r²SCAN+D4 gives Zn2MoO4(TeO3) (P2_1, monoclinic) a volume of 13.9 Å³ per atom. In experiments on it, the volume is 14.14 Å³/atom (293 K, diffraction).
r2SCAN predicts that Ti2Pd9Sb (P4/mmm, tetragonal) has a volume of 15.3 Å³ per atom.
r2SCAN predicts that Ba2Pt6GaP (R-3m, rhombohedral) has a volume of 21.1 Å³ per atom.
HSE06+D3(BJ) predicts that ordered V2Te0.25Se0.75 (I4mm, tetragonal) has a volume of 14.9 Å³ per atom.
r²SCAN+rVV10 predicts that Ti8FeCo3In4 (P1, triclinic) (under 12 GPa) has a volume of 15.1 Å³ per atom.
PBEsol+D3 gives elemental silicon-V (P6/mmm starting geometry) a volume of 14.7 Å³ per atom. Experimentally, Si (Fd-3m) has a volume of 20.02 Å³/atom (298 K, diffraction).
r²SCAN+rVV10 gives Ge4Sb2S7 (R-3m) a volume of 21.3 Å³ per atom.
r2SCAN predicts that SrNiPdGa2 (I-4m2, tetragonal) has a volume of 19.2 Å³ per atom.
vdW-DF3-opt2 gives BaAs3 (C2/m) a volume of 27.5 Å³ per atom.
SCAN+rVV10 predicts that Al3As2Sb (Imm2, orthorhombic) (under biaxial strain of +1.5% in the (010) plane) has a volume of 25.3 Å³ per atom.
r²SCAN+rVV10 predicts that C4H8F4MoN2O4Zn (P3_121, trigonal) has a volume of 9.9 Å³ per atom. Experimentally, C4H8F4MoN2O4Zn (P3121) has a volume of 10.32 Å³/atom (153 K, diffraction).
HSEsol gives NaCa7Sn4Se16 (C2/m, monoclinic) a volume of 28.0 Å³ per atom.
r²SCAN+rVV10 gives Ge2Sb2Te5 (Cm) a volume of 30.9 Å³ per atom.
r2SCAN gives Ba3CrN3 (P63/m) a volume of 23.4 Å³ per atom.
LDA gives ferroelectric LiTaO3 (R3c) (+3% uniaxial strain along [0001]) a volume of 10.3 Å³ per atom. In experiments on unstrained LiTaO3 (R3c), the volume is 10.56 Å³/atom (diffraction).
r2SCAN predicts that LiAcIrO5 (C2/c, monoclinic) has a volume of 12.8 Å³ per atom.
r²SCAN+rVV10 gives NiPt5Te12 (C2/m, monoclinic) a volume of 25.8 Å³ per atom.
SevenNet-0 (machine-learned potential) predicts that Hg4SSe2Te (R3m, rhombohedral) (under biaxial strain of +1.5% in the (10-10) plane) has a volume of 31.6 Å³ per atom.
HSEsol gives BaAuSn (P6_3/mmc, hexagonal) (under biaxial strain of -0.75% in the (11-20) plane) a volume of 31.1 Å³ per atom.
r2SCAN gives HfSbAs (P4/nmm, tetragonal) a volume of 21.2 Å³ per atom.
r2SCAN gives NiPtGa6 (C2/m) a volume of 17.0 Å³ per atom.
r²SCAN+rVV10 predicts that Na2(HPO3F)2·5H2O (C2/c, monoclinic) has a volume of 9.9 Å³ per atom.
MACE-MPA-0 (machine-learned potential) gives BaSr3O4 (Pm-3m) a volume of 18.7 Å³ per atom.
r²SCAN+rVV10 gives Sr8As5Br (I-4, tetragonal) a volume of 30.2 Å³ per atom.
rVV10 gives Te3SeO8 (Ama2, orthorhombic) a volume of 16.2 Å³ per atom. As measured, Te3SeO8 (P-1) has a volume of 14.64 Å³/atom (diffraction).
r2SCAN gives LiPdIO6 (P-31c, trigonal) a volume of 11.6 Å³ per atom.
rev-vdW-DF2 gives B5N2P2As (Cm, monoclinic) a volume of 9.6 Å³ per atom.
HSE06 predicts that InGa4N3As2 (R3m) has a volume of 16.4 Å³ per atom.
r2SCAN predicts that FeCoP (P-62m, hexagonal) has a volume of 10.8 Å³ per atom.
r²SCAN+rVV10 predicts that Cs2TlSb2Cl9 (P-3m1, trigonal) has a volume of 31.2 Å³ per atom.
r2SCAN gives Ta2Nb2P3S (P-6m2, hexagonal) a volume of 15.8 Å³ per atom.
r²SCAN+rVV10 predicts that NdCo4Sn6 (I-42m, tetragonal) has a volume of 18.9 Å³ per atom.